tetragonal Cd3SnS4 (space group P4/mmm) was studied in PET-OMAD-S (machine-learned potential), where its volume equals 21 Å³ per atom.

Within DFT-r2SCAN, CuGaGeSiAs4 (space group I-4) is found to have a formation energy of -0.2 eV per atom.

Within DFT-PBEsol, KCdAs (space group P4/nmm) is found to have a formation energy of -0.4 eV per atom.

Within DFT-PBE, tetragonal PdZn (space group P4/mmm) (with the lattice vectors of NiZn) is found to have an elastic Debye temperature of 435.7 K.

Within DFT-PBE, cubic La2O3 (space group Ia-3) (remark: doubtful) is found to have a hole mass (harmonic mean over directions) of 1.832 m_e.

Within DFT-r2SCAN, cubic Ca3GeP (space group Pm-3m) is found to have a density of states within about 0.2 eV of the Fermi level of 0.875 states/eV per atom, a shear modulus (Hill average) of 24.11 GPa, a Young's modulus (Hill average) of 59.81 GPa, an elastic constant C11 of 89.73 GPa, an elastic constant C12 of 12.73 GPa and an elastic constant C44 of 17.46 GPa.

Sr2Gd2O5 (space group R-3m) was studied in DFT-r2SCAN, where its density equals 6.75 g/cm³, its energy above competing phases equals 18 meV/atom and its cohesive energy equals 6.24 eV/atom.

Within r²SCAN+D3(BJ)-ATM, a two-dimensional (2D) nanosheet of rhombohedral MoS2 (2-layer slab) is found to have a cleavage energy of 0.3 J/m².

cubic TlCl (space group P213) was studied in an optimally tuned hybrid with spin-orbit coupling, where its computed band gap equals 3.9 eV. As measured, TlCl (Pm-3m) has a band gap of 3.22 eV (indirect).

Within optB88-vdW, TiN (+0.8% uniaxial deformation along [111]) is found to have a volume of 10 Å³ per atom. Experiment gives unstrained TiN (Fm-3m) a volume of 9.51 Å³/atom (diffraction).

orthorhombic RbAlSi2O6 (space group C2221) was studied in DFT (LDA), where its magnetic moment equals 0.0 μB per atom.

Within PET-OMAD-S (machine-learned potential), cubic AlB3N4 (space group P-43m) is found to have a volume of 7 Å³ per atom.

GdRe4GeSi (space group P2/m) was studied in DFT-r2SCAN, where its magnetic moment equals 0.0 μB per atom.

tetragonal Co4ZrC4 (space group P42/nmc) was studied in DFT-PBE, where its magnetic moment equals 0.0 μB per atom.

TmCrO3 (space group Pnma) was studied in DFT-r2SCAN (remark: 4f moments left out), where its largest atomic moment equals 2.34 μB, its magnetisation equals 0.00 T and its lead of parallel spins over the best other order equals -28 meV per magnetic atom. As measured, TmCrO3 (Pnma) has an ordered moment of 2.58 μB (for Cr, 4.2 K).

KBaInBr4 (space group Cc) was studied in r²SCAN+rVV10, where its largest Brillouin figure n⁷p²/ρv equals 653.9 10⁻⁹ m² s/kg, its change of the mean refractive index with pressure equals 41.19 10⁻³ per GPa, its largest stress-optic coefficient equals 31.8 per TPa and its largest acousto-optic figure of merit for longitudinal sound equals 63.19 10⁻¹⁵ s³/kg.

trigonal La3CdHg2 (space group P-3m1) was studied in DFT (LDA) (remark: doubtful: it includes the strain energy of another functional's geometry), where its energy of mixing from LaCd and LaHg in the Pm-3m structure equals -0.508 meV/atom.

trigonal PtTeS (space group P3m1) was studied in r²SCAN+rVV10, where its formation energy equals -0.4 eV per atom.

tetragonal MgCd2Te3 (space group I-4m2) was studied in PET-OMAD-S (machine-learned potential), where its volume equals 34 Å³ per atom.

tetragonal Ni2Be2Si (space group P-4c2) was studied in DFT-r2SCAN, where its density equals 5.18 g/cm³, its cohesive energy equals 4.46 eV/atom and its states at Fermi level equals 0.183 per eV per atom.

Within r²SCAN+U, CoWCl5 (space group Cmme) is found to have a volume of 29 Å³ per atom.

Within r²SCAN+D4, tetragonal CeThO4 (space group P4/mmm) is found to have a computed least direct gap of 2.05 eV.

Within strained cells' stresses (r²SCAN+rVV10), orthorhombic InGa2AsP2 (space group Imm2) (temperature: 300, carriers: holes, doping: 19) is found to have a longitudinal modulus, as AMSET was given it of 137 GPa.

hexagonal LuIr2 (space group P63/mmc) was studied in DFT-PBE, where its shear modulus equals 87 GPa and its Young's modulus equals 229 GPa.